SnSi3 (tin silicide) (P-3m1) was studied in SG4, where its lowest zone-center optical phonon frequency (negative if imaginary) equals 45.55 1/cm. CoPTe (Pca21) was studied in HSE06, where its calculated E_gap equals 1.1 eV. Within r2SCAN+rVV10, La3GeSe2 (Immm) is found to have a real part ε1 of the complex permittivity for 633 nm light of 4.8 and an imaginary part of the dielectric function at 633 nm of 6.6. Within r²SCAN, t-HfO2 is found to have an incompressibility of 206 GPa. In the lab, HfO2 (PbCl2 type, Pnma) shows a bulk modulus of 340 GPa. Within HSE06 + spin-orbit coupling, Ag2CuAsO4 (P1) is found to have a ni at 600 K of 5.1e+15 per cm³ and a ni at 900 K of 3e+17 per cm³. La vacancy in La2MgPtO6 (P21/c) was studied in HSE06, where its E(2-/3-) - E_VBM equals 0.79 eV and its E_CBM - E(2-/3-) equals 3.11 eV. Hf2Ni2Rh4B (hafnium nickel rhodium boride) (I4/mmm) was studied in r²SCAN, where its avg. Bader charge (Hf) equals 1.80 e, its avg. Bader charge (Ni) equals -0.25 e, its avg. Bader charge (Rh) equals -0.79 e and its avg. Bader charge (B) equals 0.06 e. Within r2SCAN+U, FePdSbO6 (P-31c) (600 K) is found to have a phononic part of the thermal conductivity of 5.9 W/m·K, a phonon thermal conductivity of the isotopically pure crystal of 5.9 W/m·K, a lattice thermal conductivity at a crystallite size of 100 nm of 4.6 W/m·K, a thermal diffusivity due to phonons of 1.7 mm²/s, a constant-volume heat capacity of 3.49 MJ/(m³ K) and a heat-capacity-weighted anharmonic linewidth-to-frequency ratio in percent of 2.0. SrCaO2 (strontium calcium oxide) (R-3m) was studied in the study of doping limits (r2SCAN, against HSE06's band edges), where its CBM energy minus n-type Fermi-level pinning energy equals -0.05 eV and its lowest Fermi level attainable by p-type doping, referenced to the VBM equals 0.11 eV. Within HSE06, Ca2FeO2F2 (I4/mmm) is found to have an incompressibility of 106 GPa. Within GW (G0W0@HSE06), hexagonal LiO (P63/mmc) (-4.5% biaxial strain in the (10-10) plane, other dimensions held) is found to have a calculated E_gap of 7.0 eV. Measurements on unstrained LiO (P63/mmc) find an optical gap of 3.0 eV (powder, 295 K, UV/Vis diffuse reflectance). Cs2RbPtO2 (cesium rubidium platinum oxide) (Pnnm) was studied in r2SCAN+rVV10, where its Cs-site Vzz equals -12.1 ×10²¹ V/m², its η of the EFG at Cs equals 0.82, its magnitude of e²qQ/h at the Cs site equals 1.00 MHz, its highest ν_NQR(Cs) equals 0.199 MHz, its Rb-site Vzz equals 13.1 ×10²¹ V/m² and its η of the EFG at Rb equals 0.40. Within r²SCAN, the Mg-Pd-Pt compound Mg5Pd4Pt (P4/mmm) (remark: elastically unstable) is found to have a C11 of 111 GPa, a C12 of 128 GPa, a C13 of 85.5 GPa, a C33 of 166 GPa, a C44 of 61.0 GPa and a C66 of 73.4 GPa. Within r²SCAN, YNi5Zn7 (Imm2) is found to have a width of the photon-energy range with hyperbolic dispersion of 0.00 eV and a ⟨ε2^inter⟩ (800–2500 nm) of 43. Within vdW-DF3-opt2, cubic CdF2 is found to have a formation enthalpy of -2.3 eV per atom. Experiment gives CdF2 (Fm-3m) a formation enthalpy of -700 kJ/mol (298 K, thermochemical tables). Within r2SCAN with HSE06 band edges, Sm on Ag's site in AgCuS (Pnma) (in the growth that favours it most) (remark: further charges may be stable) is found to have an E_f(q = +2, EF = E_VBM) of 1.93 eV, an E_f(q = +1, EF = E_VBM) of 2.63 eV and an E_f(q = 0, EF = E_VBM) of 3.60 eV. Within PET-OMat-S (machine-learned potential), the Ir-Ag-Cu compound IrAgCu2 (P2/m) is found to have a lowest zone-center optical phonon frequency (negative if imaginary) of 68.25 1/cm. Within r²SCAN, Mg4B6O12Se (I-43m) is found to have a Pugh's ratio B/G of 2.26, a longitudinal wave velocity of 9.42 km/s, a shear-wave speed cs of 4.97 km/s, a vm of 5.56 km/s, a Debye temperature of 767 K and a κph,min of 2.3 W/m·K. Fm-3m ZrN(100) on P63/mmc MoSe2(0001) was studied in r2SCAN+rVV10 (remark: this method failed a lab check: work of separation), where its ideal work of separation (W_sep) equals 0.893 J m⁻². the HfSiS(001) (P4/nmm)/Cs2TeCl6(100) (Fm-3m) interface, coincidence cell 2 was studied in r2SCAN+rVV10 (remark: this method failed a lab check: work of separation), where its ideal work of separation (W_sep) equals 0.148 J m⁻². Within r²SCAN, the Sr-Zn-Ga compound Sr8Zn2Ga (C2/m) is found to have a nearest-neighbour Sr–Zn distance of 3.22 angstrom and a nearest-neighbour Sr–Ga distance of 3.38 angstrom. Na2Mg2RuH8 (sodium magnesium ruthenium hydride) (Pbam) was studied in HSE06, where its electronic dielectric constant equals 3.52, its refractive index (RI) equals 1.88, its birefringence equals 0.156, its reflectance R (hν < Eg) equals 0.093 and its electronic polarizability αe equals 14.8 Å³ per formula unit. Chromium incorporated on the zirconium sublattice in Zr2Si (zirconium silicide) (I4/mcm) (25% Cr-doped) was studied in TM, where its DOS within ~0.4 eV of EF equals 0.751 states/eV per atom, its spin polarization around the Fermi energy equals 21.21 %, its total spin moment ms of the cell equals 1.844 Bohr magnetons and its maximum local spin moment equals 2.762 Bohr magnetons. NaFeO2 (sodium iron oxide) (Pna21) was studied in B3LYP (remark: in its own antiferromagnetic order), where its magnetic moment equals 0.0 μ_B/atom. Experimentally, NaFeO2 (R-3m) has a saturation moment per atom of 1.25 μB (in a saturating field, pulsed-field magnetization to 25 T).